Calculated properties

According to r²SCAN+rVV10, NaZn(OH)3·3H2O (P-1) has a formation energy per atom of -1.22 eV per atom.
According to DFT (r2SCAN), tetragonal InTe (I4/mcm) has a formation energy per atom of -0.39 eV per atom. As measured, it has a formation enthalpy of -71.2 kJ/mol (298.15 K, direct synthesis in a calorimetric bomb).